When LaCuSi (P-6m2) is calculated with r2SCAN meta-GGA, the E_hull is 12 meV atom⁻¹, the E_coh is 4.82 eV atom⁻¹, the density of states at the Fermi energy is 0.51 per eV per atom, the band-structure Sommerfeld coefficient γ_band is 3.63 mJ/(mol K²) and the density is 5.96 g/cm3.
We ran r2SCAN meta-GGA on Sc2Cr3Si4 (P41212) and found that its E_hull is 0.0 meV atom⁻¹, its E_coh is 4.66 eV atom⁻¹, its density of states at the Fermi energy is 0.20 per eV per atom, its band-structure Sommerfeld coefficient γ_band is 4.14 mJ/(mol K²) and its density is 4.56 g/cm3.
When CuPtCl5 (C2/c) is calculated with r2SCAN+U+rVV10, the E_hull is 66 meV atom⁻¹, the density of states at the Fermi energy is 0.23 per eV per atom, the band-structure Sommerfeld coefficient γ_band is 3.85 mJ/(mol K²), the density is 4.47 g/cm3 and the formation enthalpy with spin-orbit coupling is -0.587 eV atom⁻¹.
We ran r2SCAN meta-GGA on L12 Cu3Ag (Pm-3m) and found that its Cv (T = 50 K) is 32.0 J/(mol K), its Cv (T = 100 K) is 69.2 J/(mol K), its Cv (T = 200 K) is 90.4 J/(mol K), its Cv (T = 298 K) is 95.2 J/(mol K), its Cv (T = 600 K) is 98.8 J/(mol K) and its Cv (T = 1000 K) is 99.2 J/(mol K).
We ran r2SCAN meta-GGA on tetragonal Ga2SiS (I-42d) and found that its phonon entropy at 50 K is 11.2 J/(mol K), its phonon entropy at 100 K is 36.0 J/(mol K), its phonon entropy at 200 K is 80.8 J/(mol K), its phonon entropy at 298 K is 114.4 J/(mol K), its phonon entropy at 600 K is 180.0 J/(mol K) and its phonon entropy at 1000 K is 230.0 J/(mol K).
Measurements on IrGe (Pnma) find a Sommerfeld coefficient of 3.52 mJ/(mol K²) (below 6 K, from the heat capacity, on a polycrystal). We ran r2SCAN with the coupling to phonons on orthorhombic IrGe (Pnma) and found that its linear specific heat coefficient at the r2SCAN level is 4.44 mJ/(mol K²).
We ran r2SCAN+rVV10 on monoclinic C13H9CoNO5 (C2/c) and found that its Cv (T = 50 K) is 61 J/(mol K), its Cv (T = 100 K) is 122 J/(mol K), its Cv (T = 200 K) is 209 J/(mol K), its Cv (T = 298 K) is 290 J/(mol K), its Cv (T = 600 K) is 473 J/(mol K) and its Cv (T = 1000 K) is 583 J/(mol K).
We ran r2SCAN+U on Mn2V4O9 (C2/c) and found that its E_hull is 49 meV atom⁻¹, its density of states at the Fermi energy is 0.31 per eV per atom, its band-structure Sommerfeld coefficient γ_band is 11.1 mJ/(mol K²) and its density is 4.90 g/cm3.
We ran r2SCAN meta-GGA on rhombohedral Ca4Ag2ZnGa (R-3m) and found that its E_hull is 42 meV atom⁻¹, its E_coh is 2.61 eV atom⁻¹, its density of states at the Fermi energy is 0.47 per eV per atom, its band-structure Sommerfeld coefficient γ_band is 8.88 mJ/(mol K²) and its density is 4.30 g/cm3.
When amorphous Ga19Se81 is calculated with r2SCAN+rVV10 (remark: a learned potential made the glass), the phonon contribution to the entropy at room temperature is 5.02 k_B per atom and the zero-point energy is 26.1 meV atom⁻¹.
As measured, SiO2 (P3221) has a linear thermal expansion coefficient of 14 10⁻⁶/K (quartz, in the basal plane, typical value), a Grüneisen parameter of 0.69 (α-quartz, single crystal, 298 K), a heat capacity of 44.4 J/(mol K) (quartz, 300 K, constant stress) and a standard entropy of 41.84 J/(mol K) (quartz, 298.15 K). We ran r2SCAN meta-GGA on alpha-quartz SiO2 and found that its in-plane (⊥ c) coefficient of linear thermal expansion at room temperature is 12.45 ppm/°C, its Grüneisen parameter at room temperature is 0.641, its molar heat capacity at constant pressure and 300 K is 44.37 J/(mol K) and its 298.15 K entropy is 41.64 J/(mol K).
When Mg5TeSe4 (I-4m2) is calculated with r2SCAN+rVV10, the Cv (T = 50 K) is 75 J/(mol K), the Cv (T = 100 K) is 144 J/(mol K), the Cv (T = 200 K) is 210 J/(mol K), the Cv (T = 298 K) is 230 J/(mol K), the Cv (T = 600 K) is 244 J/(mol K) and the Cv (T = 1000 K) is 248 J/(mol K).
We ran r2SCAN+rVV10 on rhombohedral Rb3Ce3MgSe8 (R-3m) and found that its E_hull is 66 meV atom⁻¹, its E_coh is 4.35 eV atom⁻¹, its density of states at the Fermi energy is 0.94 per eV per atom, its band-structure Sommerfeld coefficient γ_band is 33.1 mJ/(mol K²) and its density is 4.53 g/cm3.
We ran r2SCAN meta-GGA on cubic TiVMoRh (F-43m) and found that its E_hull is 52 meV atom⁻¹, its E_coh is 5.55 eV atom⁻¹, its density of states at the Fermi energy is 0.39 per eV per atom, its band-structure Sommerfeld coefficient γ_band is 3.68 mJ/(mol K²) and its density is 8.60 g/cm3.
When monoclinic Hf5TiC5 (C2/m) is calculated with PBEsol+DMFT at 600 K with a fixed double counting, the magnetic-ion share of the DMFT DOS at the gap edge where that share is smaller (0 if gapless or if a wide band sets the gap) is 0.00 % and the electronic heat capacity coefficient by DMFT is 8 mJ/(mol K²).
When cubic CeCu2In (Fm-3m) is calculated with r2SCAN meta-GGA, the phonon entropy at 50 K is 28.0 J/(mol K), the phonon entropy at 100 K is 74.8 J/(mol K), the phonon entropy at 200 K is 136.8 J/(mol K), the phonon entropy at 298 K is 175.2 J/(mol K), the phonon entropy at 600 K is 244.4 J/(mol K) and the phonon entropy at 1000 K is 294.8 J/(mol K).
When orthorhombic Cr2NiIr (Pmm2) is calculated with r2SCAN meta-GGA, the E_hull is 39 meV atom⁻¹, the E_coh is 4.77 eV atom⁻¹, the density of states at the Fermi energy is 0.96 per eV per atom, the band-structure Sommerfeld coefficient γ_band is 9.08 mJ/(mol K²), the density is 11.47 g/cm3 and the formation enthalpy with spin-orbit coupling is -0.087 eV atom⁻¹.
When orthorhombic RhCoNi2Al4 (Amm2) is calculated with PBEsol+DMFT, the electronic specific heat coefficient C_el/T is 13.576 mJ/(mol K²).
We ran r2SCAN meta-GGA on tetragonal Co2Ir6Ga (P4_2/mnm) and found that its E_hull is 65 meV atom⁻¹, its E_coh is 6.15 eV atom⁻¹, its density of states at the Fermi energy is 0.80 per eV per atom, its band-structure Sommerfeld coefficient γ_band is 16.92 mJ/(mol K²), its density is 18.16 g/cm3 and its formation enthalpy with spin-orbit coupling is -0.037 eV atom⁻¹.
We ran r2SCAN+U on rhombohedral La2FeAlO6 (R-3) and found that its phonon entropy at 50 K is 14 J/(mol K), its phonon entropy at 100 K is 51 J/(mol K), its phonon entropy at 200 K is 133 J/(mol K), its phonon entropy at 298 K is 204 J/(mol K), its phonon entropy at 600 K is 356 J/(mol K) and its phonon entropy at 1000 K is 478 J/(mol K).
We ran PBEsol+DMFT on monoclinic Pd8SbTe2(100) (C2/m) (d_slab = 14.2 Å) and found that its electronic specific heat coefficient C_el/T is 12.17 mJ/(mol K²).
We ran PET-OMat, harmonic, at constant volume, on a structure that the potential relaxed and DFT didn't on orthorhombic CuZr2O5 (Cmmm) and found that its harmonic vibrational heat capacity at T = 298 K using a machine-learning force field (MLFF) is 159.2 J/(mol K).
When trigonal MgZnNiTi3O9 (P3) is calculated with r2SCAN+U, the phonon entropy at 50 K is 8 J/(mol K), the phonon entropy at 100 K is 44 J/(mol K), the phonon entropy at 200 K is 148 J/(mol K), the phonon entropy at 298 K is 246 J/(mol K), the phonon entropy at 600 K is 468 J/(mol K) and the phonon entropy at 1000 K is 650 J/(mol K).
We ran r2SCAN+rVV10 on monoclinic RbPd2Cl8 (C2/m) and found that its E_hull is 61 meV atom⁻¹, its E_coh is 2.76 eV atom⁻¹, its density of states at the Fermi energy is 0.24 per eV per atom, its band-structure Sommerfeld coefficient γ_band is 6.3 mJ/(mol K²) and its density is 3.69 g/cm3.